First-principles data

Bi₂Hf₃PtZr₃ in P6̄2m; DFT (r2SCAN); 6s orbital population per Bi atom (occupied states) 1.5; EF-referenced center of mass of the occupied Bi 6s partial DOS -11.91 eV; 6p orbital population per Bi atom (occupied states) 3.6; EF-referenced center of mass of the occupied Bi 6p partial DOS -3.69 eV
FeLa₃O₆S₃W in P6₃/m; DFT (r2SCAN); effective mass of holes in the a–b plane 15 mₑ; hole effective mass along the c axis 1.3 mₑ
Ag₃As₂FeO₈ in C2/m; r²SCAN+U; total magnetic moment per atom 0.00 μB per atom
Li3CoH6 in C2/m; DFT (r2SCAN); 3d orbital population per Co atom (occupied states) 8.0; Co 3d-band center vs. VBM (occupied states) -0.68 eV; 1s orbital population per H atom (occupied states) 1.4; H 1s-band center vs. VBM (occupied states) -2.95 eV
C₅H₇N₃O₃ in P2₁/c; r²SCAN+rVV10; 2p orbital population per C atom (occupied states) 2.6; C 2p-band center vs. VBM (occupied states) -5.73 eV; 1s orbital population per H atom (occupied states) 0.7; H 1s-band center vs. VBM (occupied states) -5.83 eV; 2p orbital population per O atom (occupied states) 4.3; O 2p-band center vs. VBM (occupied states) -4.15 eV
ZnTe (zinc telluride) in P6₄22; DFT (PBEsol); average volume per atom 25.1 Å^3/atom; vs experiment: ZnTe (F-43m): volume = 28.08 Å³/atom (diffraction)
CoGaPtTi in F4̄3m; DFT (r2SCAN); NN Co–Ga separation 2.63 angstrom; NN Ti–Co separation 2.63 angstrom; NN Ti–Pt separation 2.63 angstrom
Cl₉K₃Mg₂Pb in P3̄m1; r²SCAN+rVV10; effective mass of holes in the a–b plane 2.5 mₑ; hole effective mass along the c axis 20 mₑ
Br₆TeTl₂ in P4/mnc, electrons; r²SCAN + SOC; 600 K Seebeck coefficient when doped to 1e+18 carriers per cubic centimeter -616 μV/K; 600 K Seebeck coefficient when doped to 1e+19 carriers per cubic centimeter -418 μV/K; 600 K Seebeck coefficient when doped to 1e+20 carriers per cubic centimeter -232 μV/K; 600 K Seebeck coefficient when doped to 1e+21 carriers per cubic centimeter -82 μV/K
C₁₅H₁₀BBrF₂N₂ in P1̄; hybrid DFT (HSE06); theoretical Eg (direct) 2.27 eV; theoretical band gap with SOC 2.27 eV
BaInPt₂Sn in P4/nmm; DFT (r2SCAN); free-carrier plasma energy without interband screening 4.25 eV; smallest principal value of unscreened ħω_p 2.46 eV; lowest plasmon energy 11.04 eV; LSPR quality factor −ε′/ε″ (λ = 633 nm) 0.91; solar absorptance of an opaque sample 36 %; VLT (10 nm film) 39 %
As₄Fe₄Ti₂Zr in Pm; DFT (r2SCAN); DOS at the Fermi level 0.40 per eV per atom